compound	space group	system	theory	S at 298.15 K [J/(mol K)]	experiment
D022-Ga<sub>3</sub>Ti	-	-	DFT-PBEsol	129.20	-
CaGe<sub>2</sub>	P-3m1, #164	-	PET-OMAD-S (machine-learned potential)	110.85	-
Ga2AsN	P-4m2	-	PET-OMAD-S (machine-learned potential)	103.64	-
L11 NiCu	R-3m	-	PET-OMAD-S (machine-learned potential)	57.40	-
NiRu<sub>3</sub>	P-6m2, #187	-	PET-OMAD-S (machine-learned potential)	112.12	-
Be	P63/mmc	-	DFT-PBEsol	8.775	standard entropy = 9.5 J/(mol K) (hcp, 298 K)
InAl2P2As	P3m1	-	DFT-PBEsol	164.52	-
CuLuS<sub>2</sub>	P3m1, #156	-	DFT-PBEsol	128.92	-
O3-type CoNaO<sub>2</sub>	-	-	DFT (LDA)	57.52	-
hexagonal Li<sub>3</sub>P	-	-	PET-OMAD-S (machine-learned potential)	78.96	-
Pb<sub>3</sub>STe<sub>2</sub>	P-3m1, #164	-	PET-OMAD-S (machine-learned potential)	320.46	-
NaO<sub>2</sub>Tl	R-3m, #166	-	PET-OMAD-S (machine-learned potential)	109.48	-
HfSiO	P4/nmm	-	PET-OMAD-S (machine-learned potential)	71.67	-
B3As2Sb	I-4m2	-	PET-OMAD-S (machine-learned potential)	110.46	-
rutile O<sub>2</sub>Sn	P4<sub>2</sub>/mnm, #136	-	DFT-PBEsol	56.10	standard entropy = 49 J/(mol K) (298 K)
hexagonal Li<sub>3</sub>Sb	P6<sub>3</sub>/mmc, #194	-	DFT-PBEsol	111.08	-
BGaP<sub>2</sub>	P3m1, #156	-	PET-OMAD-S (machine-learned potential)	79.16	-
rutile-type O<sub>2</sub>Si	-	-	DFT-PBEsol	25.272	standard entropy = 24 J/(mol K) (polycrystal, 298.15 K, thermal relaxation calorimetry)
wurtzite GaN	-	-	PET-OMAD-S (machine-learned potential)	33.80	standard entropy = 36.4 J/(mol K) (at 298 K, by low-temperature heat-capacity calorimetry)
Al<sub>2</sub>GaN<sub>3</sub>	I4/mmm, #139	-	PET-OMAD-S (machine-learned potential)	81.06	-
ordered In<sub>0.5</sub>Ga<sub>0.5</sub>N	R-3m, #166	-	DFT-PBEsol	44.88	-
akimotoite (MgO<sub>3</sub>Si)	R-3, #148	at 9 GPa	PET-OMAD-S (machine-learned potential)	51.10	MgO3Si (R-3) at ambient pressure: standard entropy = 53.7 J/(mol K) (298.15 K, thermal relaxation calorimetry)